crystal & symmetry & system & measured & theory & remark & result \\
\hline
Fe2AlB2 & Cmmm & double counting: fixed, kelvin: 600 & Fe2AlB2 (Cmmm): band gap 0 eV (metallic, no gap) & PBEsol+DMFT at 600 K with a fixed double counting, paramagnetic & - & DMFT-calculated electronic gap of the paramagnet 0.0 eV; correlation-induced mass enhancement calculated with DMFT 2.3; linear specific-heat coefficient γ (DMFT, per f.u.) 27.6 mJ/(mol K²); largest long-time local moment (z component, paramagnetic DMFT) 0.7 μ_B; maximum DMFT instantaneous local moment √⟨m_z²⟩ 1.80 μ_B \\
FePd2Te2 & Ibam & double counting: fixed, kelvin: 600 & - & PBEsol+DMFT at 600 K with a fixed double counting, paramagnetic & - & DMFT-calculated electronic gap of the paramagnet 0.0 eV; largest long-time local moment (z component, paramagnetic DMFT) 2.2 μ_B; maximum DMFT instantaneous local moment √⟨m_z²⟩ 2.58 μ_B \\
TaVMn & Imma & double counting: fixed, kelvin: 600 & - & PBEsol+DMFT at 600 K with a fixed double counting, paramagnetic & - & DMFT-calculated electronic gap of the paramagnet 0.0 eV; correlation-induced mass enhancement calculated with DMFT 1.3; linear specific-heat coefficient γ (DMFT, per f.u.) 10.3 mJ/(mol K²); largest long-time local moment (z component, paramagnetic DMFT) 0.5 μ_B; maximum DMFT instantaneous local moment √⟨m_z²⟩ 2.02 μ_B \\
monoclinic Y₂Co₉Ni₆Cu₂ & C2/m & double counting: fixed, kelvin: 600 & - & PBEsol+DMFT at 600 K with a fixed double counting, paramagnetic & - & DMFT-calculated electronic gap of the paramagnet 0.0 eV; correlation-induced mass enhancement calculated with DMFT 2.1; linear specific-heat coefficient γ (DMFT, per f.u.) 310.2 mJ/(mol K²); largest long-time local moment (z component, paramagnetic DMFT) 0.8 μ_B; maximum DMFT instantaneous local moment √⟨m_z²⟩ 1.60 μ_B \\
monoclinic AgPt₂O₅ & C2/c & double counting: following, kelvin: 600 & - & PBEsol+DMFT at 600 K, paramagnetic & - & DMFT-calculated electronic gap of the paramagnet 0.0 eV; correlation-induced mass enhancement calculated with DMFT 1.0; linear specific-heat coefficient γ (DMFT, per f.u.) 9.7 mJ/(mol K²); largest long-time local moment (z component, paramagnetic DMFT) 0.0 μ_B; maximum DMFT instantaneous local moment √⟨m_z²⟩ 0.37 μ_B \\
Y2Co9Ni8 & R-3m & double counting: fixed, kelvin: 600 & - & PBEsol+DMFT at 600 K with a fixed double counting, paramagnetic & - & DMFT-calculated electronic gap of the paramagnet 0.0 eV; correlation-induced mass enhancement calculated with DMFT 2.1; linear specific-heat coefficient γ (DMFT, per f.u.) 304.0 mJ/(mol K²); largest long-time local moment (z component, paramagnetic DMFT) 0.8 μ_B; maximum DMFT instantaneous local moment √⟨m_z²⟩ 1.60 μ_B \\
tetragonal CaLuMn₄Si₄ & P4/mmm & - & - & PBEsol+DMFT at 600 K with a fixed double counting, paramagnetic & - & DMFT-calculated electronic gap of the paramagnet 0.0 eV; maximum DMFT instantaneous local moment √⟨m_z²⟩ 2.98 μ_B; largest long-time local moment (z component, paramagnetic DMFT) 2.5 μ_B \\
tetragonal Ti₅AlSb₂ & I4/mcm & - & - & PBEsol+DMFT at 600 K with a fixed double counting, paramagnetic & - & DMFT-calculated electronic gap of the paramagnet 0.0 eV; correlation-induced mass enhancement calculated with DMFT 1.3; linear specific-heat coefficient γ (DMFT, per f.u.) 17.2 mJ/(mol K²); maximum DMFT instantaneous local moment √⟨m_z²⟩ 1.68 μ_B; largest long-time local moment (z component, paramagnetic DMFT) 0.2 μ_B \\
tetragonal V₈O & P4₂/mnm & - & - & PBEsol+DMFT at 600 K with a fixed double counting, paramagnetic & - & DMFT-calculated electronic gap of the paramagnet 0.0 eV; correlation-induced mass enhancement calculated with DMFT 1.3; linear specific-heat coefficient γ (DMFT, per f.u.) 21.7 mJ/(mol K²); maximum DMFT instantaneous local moment √⟨m_z²⟩ 1.91 μ_B; largest long-time local moment (z component, paramagnetic DMFT) 0.2 μ_B \\
tetragonal Mn₂FeAl & P4mm & double counting: fixed, kelvin: 600 & - & PBEsol+DMFT at 600 K with a fixed double counting, paramagnetic & - & DMFT-calculated electronic gap of the paramagnet 0.0 eV; largest long-time local moment (z component, paramagnetic DMFT) 3.1 μ_B; maximum DMFT instantaneous local moment √⟨m_z²⟩ 3.39 μ_B \\
orthorhombic LiMn₃O₄ & Immm & double counting: fixed, kelvin: 600 & - & PBEsol+DMFT at 600 K with a fixed double counting, paramagnetic & - & DMFT-calculated electronic gap of the paramagnet 0.0 eV; largest long-time local moment (z component, paramagnetic DMFT) 4.5 μ_B; maximum DMFT instantaneous local moment √⟨m_z²⟩ 4.57 μ_B \\
hexagonal TaMnP & P-62m & double counting: fixed, kelvin: 600 & - & PBEsol+DMFT at 600 K with a fixed double counting, paramagnetic & - & DMFT-calculated electronic gap of the paramagnet 0.0 eV; correlation-induced mass enhancement calculated with DMFT 2.7; linear specific-heat coefficient γ (DMFT, per f.u.) 32.3 mJ/(mol K²); largest long-time local moment (z component, paramagnetic DMFT) 1.2 μ_B; maximum DMFT instantaneous local moment √⟨m_z²⟩ 2.22 μ_B \\
HfMnIr2 & Fm-3m & double counting: fixed, kelvin: 600 & - & PBEsol+DMFT at 600 K with a fixed double counting, paramagnetic & - & DMFT-calculated electronic gap of the paramagnet 0.0 eV; largest long-time local moment (z component, paramagnetic DMFT) 4.0 μ_B; maximum DMFT instantaneous local moment √⟨m_z²⟩ 4.11 μ_B \\
AcNiO3 & Pm-3m & double counting: following, kelvin: 600 & - & PBEsol+DMFT at 600 K, paramagnetic & - & DMFT-calculated electronic gap of the paramagnet 0.0 eV; correlation-induced mass enhancement calculated with DMFT 2.7; linear specific-heat coefficient γ (DMFT, per f.u.) 8.0 mJ/(mol K²); largest long-time local moment (z component, paramagnetic DMFT) 0.5 μ_B; maximum DMFT instantaneous local moment √⟨m_z²⟩ 1.35 μ_B \\
tetragonal CrSbO₄ & I4₁md & double counting: following, kelvin: 600 & - & PBEsol+DMFT at 600 K, paramagnetic & - & DMFT-calculated electronic gap of the paramagnet 1.9 eV; largest long-time local moment (z component, paramagnetic DMFT) 2.9 μ_B; maximum DMFT instantaneous local moment √⟨m_z²⟩ 3.08 μ_B \\
L12-ordered CoPt₃ & - & double counting: fixed, kelvin: 600 & - & PBEsol+DMFT at 600 K with a fixed double counting, paramagnetic & - & DMFT-calculated electronic gap of the paramagnet 0.0 eV; largest long-time local moment (z component, paramagnetic DMFT) 1.7 μ_B; maximum DMFT instantaneous local moment √⟨m_z²⟩ 1.98 μ_B \\
hexagonal CrNiP & P-62m & double counting: fixed, kelvin: 600 & - & PBEsol+DMFT at 600 K with a fixed double counting, paramagnetic & - & DMFT-calculated electronic gap of the paramagnet 0.0 eV; largest long-time local moment (z component, paramagnetic DMFT) 2.5 μ_B; maximum DMFT instantaneous local moment √⟨m_z²⟩ 3.03 μ_B \\
Rb9Cr2P4H5 & C2/m & double counting: following, kelvin: 600 & - & PBEsol+DMFT at 600 K, paramagnetic & - & DMFT-calculated electronic gap of the paramagnet 0.0 eV; correlation-induced mass enhancement calculated with DMFT 1.7; linear specific-heat coefficient γ (DMFT, per f.u.) 47.8 mJ/(mol K²); largest long-time local moment (z component, paramagnetic DMFT) 0.8 μ_B; maximum DMFT instantaneous local moment √⟨m_z²⟩ 2.06 μ_B \\
hexagonal LuCo₃Be₂ & P6/mmm & - & - & PBEsol+DMFT at 600 K with a fixed double counting, paramagnetic & - & DMFT-calculated electronic gap of the paramagnet 0.0 eV; correlation-induced mass enhancement calculated with DMFT 1.7; linear specific-heat coefficient γ (DMFT, per f.u.) 33.0 mJ/(mol K²); maximum DMFT instantaneous local moment √⟨m_z²⟩ 1.43 μ_B; largest long-time local moment (z component, paramagnetic DMFT) 0.4 μ_B \\
Mn5O8 & C2/m & double counting: following, kelvin: 600 & - & PBEsol+DMFT at 600 K, paramagnetic & - & DMFT-calculated electronic gap of the paramagnet 2.4 eV; largest long-time local moment (z component, paramagnetic DMFT) 4.8 μ_B; maximum DMFT instantaneous local moment √⟨m_z²⟩ 4.83 μ_B \\
monoclinic CoCrO(PO₄) & C2/c & double counting: following, kelvin: 600 & - & PBEsol+DMFT at 600 K, paramagnetic & - & DMFT-calculated electronic gap of the paramagnet 2.8 eV; largest long-time local moment (z component, paramagnetic DMFT) 2.9 μ_B; maximum DMFT instantaneous local moment √⟨m_z²⟩ 3.05 μ_B \\
orthorhombic SrCo₂H₆ & Pmma & double counting: fixed, kelvin: 600 & - & PBEsol+DMFT at 600 K with a fixed double counting, paramagnetic & - & DMFT-calculated electronic gap of the paramagnet 0.0 eV; correlation-induced mass enhancement calculated with DMFT 2.2; linear specific-heat coefficient γ (DMFT, per f.u.) 37.9 mJ/(mol K²); largest long-time local moment (z component, paramagnetic DMFT) 0.6 μ_B; maximum DMFT instantaneous local moment √⟨m_z²⟩ 1.47 μ_B \\
orthorhombic LiV₃O₆ & Pnnm & double counting: fixed, kelvin: 600 & - & PBEsol+DMFT at 600 K with a fixed double counting, paramagnetic & - & DMFT-calculated electronic gap of the paramagnet 0.0 eV; correlation-induced mass enhancement calculated with DMFT 2.4; linear specific-heat coefficient γ (DMFT, per f.u.) 77.6 mJ/(mol K²); largest long-time local moment (z component, paramagnetic DMFT) 0.9 μ_B; maximum DMFT instantaneous local moment √⟨m_z²⟩ 1.73 μ_B \\
monoclinic NiNbN₂ & C2/m & double counting: fixed, kelvin: 600 & - & PBEsol+DMFT at 600 K with no U on the anions and a fixed double counting, paramagnetic & - & DMFT-calculated electronic gap of the paramagnet 0.0 eV; correlation-induced mass enhancement calculated with DMFT 2.7; linear specific-heat coefficient γ (DMFT, per f.u.) 41.4 mJ/(mol K²); largest long-time local moment (z component, paramagnetic DMFT) 0.6 μ_B; maximum DMFT instantaneous local moment √⟨m_z²⟩ 1.55 μ_B \\
cubic Mg₆RuO₈ & Fm-3m & double counting: following, kelvin: 1200 & - & PBEsol+DMFT at 1200 K, paramagnetic & - & DMFT-calculated electronic gap of the paramagnet 1.2 eV; largest long-time local moment (z component, paramagnetic DMFT) 1.7 μ_B; maximum DMFT instantaneous local moment √⟨m_z²⟩ 2.05 μ_B \\
layered perovskite K₂MnF₄ & - & double counting: following, kelvin: 600 & - & PBEsol+DMFT at 600 K, paramagnetic & - & DMFT-calculated electronic gap of the paramagnet 6.2 eV; largest long-time local moment (z component, paramagnetic DMFT) 4.9 μ_B; maximum DMFT instantaneous local moment √⟨m_z²⟩ 4.92 μ_B \\
tetragonal Ti₅GeSb₂ & I4/mcm & - & - & PBEsol+DMFT at 600 K with a fixed double counting, paramagnetic & - & DMFT-calculated electronic gap of the paramagnet 0.0 eV; correlation-induced mass enhancement calculated with DMFT 1.2; linear specific-heat coefficient γ (DMFT, per f.u.) 21.3 mJ/(mol K²); maximum DMFT instantaneous local moment √⟨m_z²⟩ 1.68 μ_B; largest long-time local moment (z component, paramagnetic DMFT) 0.2 μ_B \\
orthorhombic SrCoN & Pbcm & double counting: following, kelvin: 600 & - & PBEsol+DMFT at 600 K, paramagnetic & - & DMFT-calculated electronic gap of the paramagnet 0.0 eV; correlation-induced mass enhancement calculated with DMFT 3.8; linear specific-heat coefficient γ (DMFT, per f.u.) 31.4 mJ/(mol K²); largest long-time local moment (z component, paramagnetic DMFT) 1.2 μ_B; maximum DMFT instantaneous local moment √⟨m_z²⟩ 1.79 μ_B \\
hexagonal Pr₃MnBi₅ & P6₃/mcm & double counting: fixed, kelvin: 600 & - & PBEsol+DMFT at 600 K with a fixed double counting, paramagnetic & 4f levels left out; 4f moments left out & DMFT-calculated electronic gap of the paramagnet 0.0 eV; largest long-time local moment (z component, paramagnetic DMFT) 3.7 μ_B; maximum DMFT instantaneous local moment √⟨m_z²⟩ 3.80 μ_B \\
cubic Co₂NiSi & F-43m & double counting: fixed, kelvin: 600 & - & PBEsol+DMFT at 600 K with a fixed double counting, paramagnetic & - & DMFT-calculated electronic gap of the paramagnet 0.0 eV; correlation-induced mass enhancement calculated with DMFT 3.8; linear specific-heat coefficient γ (DMFT, per f.u.) 109.5 mJ/(mol K²); largest long-time local moment (z component, paramagnetic DMFT) 1.4 μ_B; maximum DMFT instantaneous local moment √⟨m_z²⟩ 1.76 μ_B \\
NaVSi2O6 & C2/c & u: 4.4, double counting: following, kelvin: 600 & - & PBEsol+DMFT at 600 K with U = 4.4 eV, paramagnetic & - & DMFT-calculated electronic gap of the paramagnet 1.1 eV; largest long-time local moment (z component, paramagnetic DMFT) 2.0 μ_B; maximum DMFT instantaneous local moment √⟨m_z²⟩ 2.15 μ_B \\
Cu2CoMnS4 & I-42m & double counting: fixed, kelvin: 600 & - & PBEsol+DMFT at 600 K with a fixed double counting, paramagnetic & - & DMFT-calculated electronic gap of the paramagnet 0.0 eV; largest long-time local moment (z component, paramagnetic DMFT) 4.0 μ_B; maximum DMFT instantaneous local moment √⟨m_z²⟩ 4.10 μ_B \\